First-principles data

DFT (PBE) run on Cs2KGaF6 in Fm-3m finished: E_f = -2.81 eV per atom
rSCAN run on zinc-blende AlP in F-43m, cubic finished: m_h* (harmonic average over directions) = 0.363 m0
r2SCAN meta-GGA run on NaAlSe2 in I-42d, tetragonal finished: E_f = -1.23 eV per atom
PET-OMAD-S (machine-learned potential) run on V2C in P-3m1, trigonal finished: compression modulus = 218 GPa
DFT (PBE) run on LiNiFeF6 in Cm, monoclinic finished: maximum magnetic moment on an individual atom = 3.86 Bohr magnetons, magnetization = 0.34 T, lowest energy among non-FM spin configurations, referenced to FM = -53 meV per magnetic atom
r²SCAN+U run on Na2FeO3 in Cmc2_1, orthorhombic finished: maximum magnetic moment on an individual atom = 3.04 Bohr magnetons, magnetization = 0.00 T, lowest energy among non-FM spin configurations, referenced to FM = -14 meV per magnetic atom
r²SCAN+rVV10 run on Ag2FeGaTe4 in P-4m2, tetragonal finished: energy relative to competing phases = 56 meV atom⁻¹
r2SCAN meta-GGA run on YRu4Sn6 in I-42m, tetragonal finished: shear elastic modulus = 62 GPa, elastic modulus = 161 GPa
PET-OMAD-S (machine-learned potential) run on Heusler LuNi2Sn finished: average volume per atom = 15.8 A^3/atom; vs measured: volume 15.97 Å³/atom (diffraction)
r2SCAN meta-GGA run on HgSn(BO3)2 in R-3, rhombohedral finished: m_h* along the heaviest direction = 4.26 m0, energy separation to the next band at the valence band maximum = 0.66 eV, smallest direct gap between the first and second conduction bands near the band edge = 3.31 eV, smallest separation ΔE_min to the next band for near-edge hole states = 0.27 eV
HSE06 hybrid DFT run on Na2Ba2TeF4 in Cmmm, orthorhombic finished: calculated lowest direct bandgap = 3.70 eV
PBEsol, harmonic run on ErMgGa3 in Imma finished: lowest zone-centre optic phonon wavenumber calculated with PBEsol (negative when imaginary) = 69 cm-1, highest Γ-point phonon frequency without LO-TO splitting (PBEsol) = 253 cm-1, lowest phonon frequency at cell-doubling q-points (PBEsol, negative if imaginary) = 46 cm-1, most negative imaginary-mode wavenumber calculated with the PBEsol functional (0 if none) = 0 cm-1, maximum lattice vibrational frequency at the PBEsol level = 256 cm-1, average phonon frequency (PBEsol) = 145 cm-1
r2SCAN meta-GGA run on LaBiNb2O8 in C2 (remark: without LO-TO splitting) finished: highest phonon wavenumber at q = 0 (without LO–TO splitting) = 776 cm-1
MACE-MPA-0 (machine-learned potential) run on ZrTiCu2 in Cm, monoclinic, uniaxial [001] strain of +0.5% finished: strain energy per atom = 0.048 meV atom⁻¹, σ (uniaxial, tension positive) = 0.214 GPa
r2SCAN meta-GGA run on ReCoOsIr5 in P4/nmm, tetragonal finished: average volume per atom = 13.9 A^3/atom
r2SCAN meta-GGA run on Ba2PdTiO6 in Fm-3m, cubic finished: magnetic moment per atom = 0.00 μ_B/atom
DFT (PBE) run on TlBiS2 in R-3m, rhombohedral (remark: doubtful: the gap is so narrow that the bands may be inverted) finished: conduction-band effective mass = 0.13 m0
r2SCAN meta-GGA run on Rb5K5Cd3O8 in Cm, monoclinic finished: strongest IR peak position = 172 cm-1, IR intensity of the strongest mode = 902 km/mol per formula unit, summed intensity of all IR-active modes per unit volume = 17.67 km/mol per Å³, fraction of the total IR intensity in the strongest line = 12 %, ω_max(Γ) without LO-TO splitting = 464 cm-1
r²SCAN+rVV10 run on CaMg5Sb2As2 in P-3m1, trigonal finished: ρ = 3.76 g/cm³, energy relative to competing phases = 47 meV atom⁻¹, E_coh = 3.08 eV per atom
r²SCAN+rVV10 run on KTi2As2H in P4/mmm, tetragonal finished: maximum magnetic moment on an individual atom = 0.24 Bohr magnetons, magnetization = 0.08 T, magnitude of the spin polarization at the Fermi level = 53 %, lowest energy among non-FM spin configurations, referenced to FM = 0.6 meV per magnetic atom
r2SCAN meta-GGA run on Cs2AgSbCl6 double perovskite in Fm-3m, cubic finished: m_h* (harmonic average over directions) = 0.410 m0
r2SCAN meta-GGA run on Na2HgSnS4 in Pc finished: ρ = 3.75 g/cm³, energy relative to competing phases = 34 meV atom⁻¹, E_coh = 3.01 eV per atom
DFT (PBEsol) run on nickeline (NiAs) in P63/mmc, -1.5% uniaxial strain along [0001] finished: density of states within about 0.2 eV of the Fermi energy = 0.575 states/eV per atom, mean carrier speed at the Fermi energy = 5.597 10⁵ m/s, direction-averaged Drude plasma frequency = 6.561 eV, unscreened plasma energy in the basal plane = 6.579 eV, c-axis unscreened plasma energy = 6.527 eV, (ρλ)_avg over directions = 7.887 10⁻¹⁶ Ω m²
r2SCAN meta-GGA run on LiTh2N3 in P-3m1, trigonal finished: magnetic moment per atom = 0.00 μ_B/atom